DFT results

HSE06+D3 gives AlSe [R3m, No. 160] a calculated lowest direct bandgap of 3.06 eV, a density of 3.68 g/cm3 and an energy above the lowest-energy combination of other phases of 40 meV per atom.
HSE06 predicts that Hf₃MoRu₂ [P4/mmm, No. 123] has a mean atomic volume of 17.2 Å³/atom.
r2SCAN+rVV10 gives C₉H₁₃EuN₄O₉ [P-1, No. 2] a C44 of 24.9 GPa, a C55 of 19.2 GPa, a C66 of 22.6 GPa, a C14 of 2.5 GPa, a C15 of 7.0 GPa and a C16 of 4.4 GPa.
HSE06 predicts that BiCu₃O₄ [Pm-3n, No. 223] has a calculated E_gap of 0.00 eV.
r2SCAN+rVV10 predicts that a trigonal Sm₂O₂S(0001)/orthorhombic SrZnO₂(001) stack has an ideal work of separation of 1.47 J m⁻², a shortest interatomic distance across the interface of 2.27 angstrom and an interface dipole potential of -0.06 eV.
r2SCAN and r2SCAN+rVV10 predicts that Th₃Bi₄ [I-43d, No. 220] has a static dielectric constant κ of 38.6.
r²SCAN predicts that wurtzite AlN [P63mc] (remark: without LO-TO splitting) has a top zone-centre optical mode of 740 cm-1. As measured, AlN (F-43m) has a highest zone-centre phonon of 646 cm⁻¹ (film, infrared spectroscopic ellipsometry).
r²SCAN predicts that Ti₆BBi₂ [P-62m, No. 189] has an electric field gradient Vzz at B of -0.64 ×10²¹ V/m², a B quadrupolar asymmetry parameter ηQ of 0.00, a magnitude of e²qQ/h at the B site of 0.624 MHz, a B NQR frequency ν_NQR (highest line) of 0.312 MHz, an electric field gradient Vzz at Bi of 9.51 ×10²¹ V/m² and a Bi quadrupolar asymmetry parameter ηQ of 0.00.
r2SCAN+SOC gives holes in the valence band of NaCuZrS₃ [Cmcm, No. 63] (remark: The undoped crystal's own electrons and holes change the coefficient by 10 μV/K or more up to 10¹⁸ per cm³ at 600 K and up to 10¹⁹ at 900 K, and the second set's often at heavier doping and lower temperature too. Those values hang on the gap, and on giving electrons and holes the same relaxation time. r2SCAN usually makes a gap too narrow. HSE06 gives these bands a gap of 1.40 eV) a Seebeck coefficient at 900 K and a carrier concentration of 1e+18 cm⁻³ of 130 uV/K, a Seebeck coefficient at 900 K and a carrier concentration of 1e+19 cm⁻³ of 415 uV/K, a Seebeck coefficient at 900 K and a carrier concentration of 1e+20 cm⁻³ of 263 uV/K and a Seebeck coefficient at 900 K and a carrier concentration of 1e+21 cm⁻³ of 98 uV/K.
r2SCAN+U predicts that CuCoF6 [P-1] has an energy above the hull (EAH) of 1 meV per atom and a density of 4.27 g/cm3.
HSE06+SOC predicts that holes in the valence band of Ir₂S₃ [Pbcn, No. 60] has a maximum S²σ/τ at room temperature for abs(S) ≥ 100 μV/K of 3.8 ×10¹⁰ W/(m K² s) and a maximum S²σ/τ at 600 K for abs(S) ≥ 100 μV/K of 20 ×10¹⁰ W/(m K² s).
r²SCAN gives RbMnH3 [P63/mmc] an electron mass m* in the basal (ab) plane of 1.4 m₀ and a c-axis electron effective mass of 0.72 m₀.
r2SCAN+rVV10 gives CsKTl₂I₄ [P2/m, No. 10] a conduction-band effective mass of 0.47 m₀.
r²SCAN gives V₂₃C₆ [Fm-3m, No. 225] a mean atoms-in-molecules (AIM) basin volume for V of 11.4 Å³ and a mean atoms-in-molecules (AIM) basin volume for C of 11.1 Å³.
HSE06+D3 predicts that Si₂As [R-3, No. 148] has a calculated lowest direct bandgap of 0.16 eV, a density of 3.60 g/cm3 and an energy above the lowest-energy combination of other phases of 211 meV per atom.
r2SCAN+D4 gives TiO(SeO₃) [C2/c, No. 15] (remark: without LO-TO splitting) a top zone-centre optical mode of 917 cm-1.
r2SCAN+U gives Cs₂UCl₅F [Cm, No. 8] a volume magnetization μ0M of 0.077 T.
HSE06 gives TiTa₆W₅ [Immm, No. 71] a N(E) within ~0.4 eV of EF of 0.689 states/eV per atom.
r2SCAN with HSE06 band edges gives Ga vacancy in Zn2GaO2N [Cmc21] an unpaired electron count at charge +3 of 0.00, an unpaired electron count at charge +1 of 0.00 and an unpaired electron count at charge -1 of 2.
r2SCAN with HSE06 band edges gives a substitutional Li impurity at the Sr site (Li_Sr) in SrGeO₃ [P-1, No. 2] (Wyckoff site 2i, x = 0.42, y = 0.84, z = 0.99) (remark: further charges may be stable) a spectral width of the emission at room temperature (e⁻ capture, initial q = 0) of 0.69 eV.
r²SCAN gives BaAg₂ZnGa [Imm2, No. 44] a nearest-neighbour bond length d(Ag–Zn) of 2.63 angstrom, a nearest-neighbour bond length d(Zn–Ga) of 2.65 angstrom and a nearest-neighbour bond length d(Ba–Ag) of 3.52 angstrom.
r²SCAN gives SrCaNF [R3m] (remark: signs depend on the cell's orientation) a nonlinear optical coefficient d31 of 6.89 pm/V, a nonlinear optical coefficient d22 of -6.73 pm/V and a nonlinear optical coefficient d33 of -1.57 pm/V.
rVV10 gives Re₄S₂Te₃Se₃ [Pm, No. 6] an incompressibility of 50 GPa.
at 0 K, r2SCAN+rVV10 gives cubic CdS [F-43m, No. 216] a max. clamped EO coefficient rij of 3.64 pm/V, a n³r^S in the optimum orientation of 46.8 pm/V and a maximum ratio of clamped n³r to the dielectric constant in the field direction of 5.26 pm/V.